First-principles data

InZnAg (space group F-43m)
functional: DFT-PBEsol
lowest optical phonon at the zone centre (negative if imaginary): 111.2 cm⁻¹
electron-phonon coupling constant λ: 0.692
electrons' mean free path at 300 K: 8.902 nm

PtB (space group I41/amd)
functional: DFT (r2SCAN)
density: 15.68 g/cm³
mean distance to the nearest neighbour: 2.016 Å
lattice constant a: 3.435 Å
lattice constant c: 14.79 Å
mean distance from the Pt site to its 7 nearest neighbours: 2.433 Å
measured: PtB (P63/mmc): density = 17.253 g/cm³ (X-ray)

Cd3LiNaO4 (space group Cm)
functional: DFT (r2SCAN)
lowest optical phonon at the zone centre (negative if imaginary): 60.69 cm⁻¹

VNbO4 (space group C2/m), T/K = 300
functional: r2SCAN+U
lattice thermal conductivity: 13 W/(m K)
isotopically pure lattice thermal conductivity: 13 W/(m K)
lattice thermal conductivity in 100 nm grains: 8.2 W/(m K)
lattice thermal diffusivity: 5.5 mm²/s
isochoric heat capacity: 2.42 MJ/(m³ K)
heat capacity weighted anharmonic linewidth percent of frequency: 1.4

MoP2 (space group Cmc21)
functional: SOGGA11
theoretical band gap: 0.00 eV
measured: band gap = 0 eV (orthorhombic Cmc21, metallic, no gap)

Pa2PuS6 (space group C2/m)
functional: r2SCAN+rVV10
energy of formation: -1.82 eV/atom

Hf2TaS2Se4 (space group Cm)
functional: HSE06+D3(BJ)
density of states within about 0.2 eV of the Fermi level: 0.222 states/eV per atom

IrLiTe2 (space group P-3m1)
functional: DFT-PBEsol
bulk modulus: 55 GPa

Bi2NiZr3Hf3 (space group P-62m)
functional: DFT (r2SCAN)
quadrupole coupling size (Zr): 27.6 MHz
highest NQR line (Zr): 7.51 MHz
field gradient Vzz (Ni): 5.36 ×10²¹ V/m²
field gradient's asymmetry (Ni): 0.00
quadrupole coupling size (Ni): 21.0 MHz
highest NQR line (Ni): 10.5 MHz

IrBi2O6 (space group Pc)
functional: hybrid DFT (HSE06)
electronic permittivity: 12.7
refractive index: 3.56
birefringence: 0.412
reflectance below the gap: 0.315
electronic polarisability: 22.2 Å³ per formula unit

C5H4Cl2Cu3N3 (space group P21/m)
functional: r2SCAN+rVV10
mean Bader basin volume (Cu): 13.4 Å³
mean Bader basin volume (C): 9.7 Å³
mean Bader basin volume (N): 14.0 Å³
mean Bader basin volume (H): 5.7 Å³
mean Bader basin volume (Cl): 26.2 Å³

Ca4SbAsBr2 (space group P2/m)
functional: r2SCAN+rVV10 shifted to the HSE06 gap
refractive index at long wavelengths: 2.43
electronic permittivity: 5.92
refractive index at 589 nm: 2.80
birefringence at long wavelengths: 0.072
birefringence at 589 nm: 0.250
onset of direct absorption at 1 per μm: 1.84 eV